Computed values

| formula | symmetry | expt. | functional | remark | E_form [eV atom⁻¹] |
|---|---|---|---|---|---|
| BaIr2BP | I4mm | - | DFT (r2SCAN) | - | -0.81 |
| LiScGe2O6 | Pmn21 | - | DFT (r2SCAN) | - | -2.35 |
| TlCl | P63/mmc | TlCl (Pm-3m): formation enthalpy -204.1 kJ/mol, or -1.058 eV/atom (298 K) | r²SCAN+rVV10 | - | -1.17 |
| WOs3 | Pnma | - | DFT-PBE | - | 0.02 |
| SrCO3 | P63mc | SrCO3 (strontianite, Pnma): formation enthalpy -1218.7 kJ/mol (298.15 K) | DFT (r2SCAN) | - | -2.43 |
| Sr4Al6O12S | I-43m | - | DFT (r2SCAN) | - | -3.24 |
| Mg(SCN)2 | Pm | - | DFT (r2SCAN) | - | -0.21 |
| Lu3Cu4Sn4 | C2/m | - | DFT (r2SCAN) | - | -0.47 |
| BaSrTh2O6 | Pmc21 | - | DFT (r2SCAN) | - | -3.62 |
| Cu2CoF9 | P-3m1 | - | r²SCAN+U | - | -1.79 |
| In2GaAlS6 | P-6m2 | - | DFT (r2SCAN) | doubtful: it includes the strain energy of another functional's geometry | -0.80 |
| Na2Mn3F12 | P312 | - | r²SCAN+U | - | -2.78 |
| CuNiO2 | P63/mmc | - | DFT (r2SCAN) | - | -0.94 |
| NaHfFeH6 | F-43m | - | DFT-PBE | - | -0.24 |
| KBi | P4/mmm | - | vdW-DF-cx | - | -0.36 |
| LiPF6 | R-3 | formation enthalpy -2296 kJ/mol (298.15 K) | DFT (r2SCAN) | - | -2.96 |
| LiVCl3 | R-3 | - | r²SCAN+U+rVV10 | - | -1.79 |
| NaAlSiTe4 | I222 | - | r²SCAN+rVV10 | - | -0.50 |
| ScYAlN3 | P3m1 | - | r²SCAN+rVV10 | doubtful: it includes the strain energy of another functional's geometry | -1.80 |
| MoPN | Cmc21 | - | DFT (r2SCAN) | - | -0.48 |
| TiSiC2 | P3m1 | - | LAK | doubtful: it includes the strain energy of another functional's geometry | -0.18 |
| CsP2 | Cmcm | - | r²SCAN+rVV10 | - | -0.49 |
| CuInF6 | Pnn2 | - | DFT (r2SCAN) | - | -2.20 |
| BiTh2ON | P3m1 | - | r²SCANh | - | -2.25 |